crystal & symmetry & system & method & remark & result & observed \\
\hline
antiperovskite Ca3NSb & - & +3.6% strain applied along the [001] axis & DFT-HSE06 & - & calculated energy gap 1.0 eV & - \\
Cu7S6 & R-3m, no. 166 & - & DFT-r2SCAN & - & D_calc 5.09 g/cc; cohesive energy 3.68 eV per atom; electronic DOS g(E_F) 0.475 per eV per atom & - \\
HfZr2C & P6_3/mmc, no. 194 & - & PET-OMat-S (machine-learned potential) & without LO-TO splitting & highest phonon wavenumber at q = 0 (without LO–TO splitting) 521 cm-1 & - \\
Hf3SiN4 & Pm-3m, no. 221 & - & DFT-PBEsol & without LO-TO splitting & highest phonon wavenumber at q = 0 (without LO–TO splitting) 524 cm-1 & - \\
WSiC2 & P3m1, no. 156 & - & DFT-PBE & - & formation energy from the elements 0.3 eV per atom & - \\
NiAs-type chromium antimonide & - & (10-10) facet, 13.7 Å thick film & PET-OMat-S (machine-learned potential) & - & surface energy σ 0.9 J m-2 & - \\
RbLa2F7 & P63/mmc & - & DFT-r2SCAN & - & D_calc 4.43 g/cc; cohesive energy 5.62 eV per atom & - \\
KNa2HS2 & P63mc & - & DFT-r2SCAN & - & calculated energy gap 3.0 eV & - \\
SiAl7 & P4/mmm, no. 123 & Sn_Si, 1 out of 8 & DFT-PBEsol & - & substitution energy 0.5 eV & - \\
YAlO3 (yttrium orthoaluminate) & R-3c, no. 167 & - & DFT-r2SCAN & - & mean atomic volume 10 Å3/atom & YAlO3 (P63/mmc): volume = 12.34 Å³/atom (diffraction) \\
LuNa3Sb2F12 & Pc, no. 7 & - & at 0 K, r2SCAN & - & largest component of the clamped Pockels tensor 4.14 pm/V; largest clamped electro-optic figure of merit n³r/ε with ε along the field 1.00 pm/V; clamped n³r along the optimal direction 17.1 pm/V & - \\
MgAg7 & P4/mmm & - & DFT-PBEsol & - & room-temperature resistivity 3 uOhm cm & - \\
AlTlSBr2 & Immm, no. 71 & - & r2SCAN+rVV10 & - & magnetic moment 0.0 Bohr magnetons per atom & - \\
cubic barium fluoride & Fm-3m, no. 225 & - & DFT-PBEsol & - & bulk modulus B_0 63 GPa & bulk modulus = 56.4 GPa (300 K) \\
ZnSn5O6 & Pmm2, no. 25 & two-dimensional structure, thickness of 2 layers & SevenNet-0+D3(BJ) (machine-learned potential) & - & energy of cleavage 0.4 J m-2 & - \\
SnPbMg2Ba & P4/nmm, no. 129 & - & r2SCAN+rVV10 & - & formation energy from the elements -0.5 eV per atom & - \\
MnRuAs & P-62m & - & revPBE & - & magnetic moment 1.3 Bohr magnetons per atom & saturation moment per atom = 1.3 μB (Fe2P type) \\
WLi3O4 & P-1, no. 2 & - & DFT-r2SCAN & - & mean atomic volume 9 Å3/atom & - \\
rock-salt lanthanum monoselenide & - & - & r2SCAN+rVV10 & - & magnetic moment 0.0 Bohr magnetons per atom & - \\
B1 tantalum carbide & - & 4 GPa & DFT-PBEsol & - & N(E) within ~0.2 eV of E_F 0.304 states/eV per atom; ⟨v_F⟩ 9.919 10⁵ m/s; VRH shear modulus G 235.6 GPa; polycrystalline Young's modulus (Hill) 581.3 GPa; stiffness matrix element C11 812.3 GPa; stiffness matrix element C12 140.0 GPa & TaC (B1, Fm-3m) at ambient pressure: C11 = 550 GPa (single crystal, neutron data), C12 = 150 GPa (single crystal, neutron data); TaC (Fm-3m) at ambient pressure: shear modulus = 216 GPa (room-temperature experiment of Brown et al. 1966), Young's modulus = 560 GPa \\
Sn2Bi2Se2S3 & Pnma, no. 62 & NSP calculation & r2SCAN+rVV10 & - & mean atomic volume 26 Å3/atom & - \\
ordered Ga0.5In0.5P & P3m1, no. 156 & - & DFT-PBEsol & - & calculated energy gap 0.6 eV & Ga0.5In0.5P (phase not stated): band gap = 1.86 eV (lattice-matched to GaAs; varies with ordering) \\
Nb3Zr2Si4 & Pnma, no. 62 & - & DFT-r2SCAN & - & D_calc 6.34 g/cc; decomposition energy ΔE_d (compound minus competing phases) 11 meV atom⁻¹; cohesive energy 6.40 eV per atom; electronic DOS g(E_F) 0.37 per eV per atom & - \\
Tl2Li2SiS4 & C222, no. 21 & - & DFT-r2SCAN & - & electron density-of-states effective mass 1.03 m_e; electron effective mass in the lightest direction 0.48 m_e; maximum directional electron effective mass 1.14 m_e; energy of the next band above the CBM at the same k-point, relative to the CBM 0.58 eV; hole density-of-states effective mass 3.77 m_e; m_h* along the lightest direction 1.19 m_e & - \\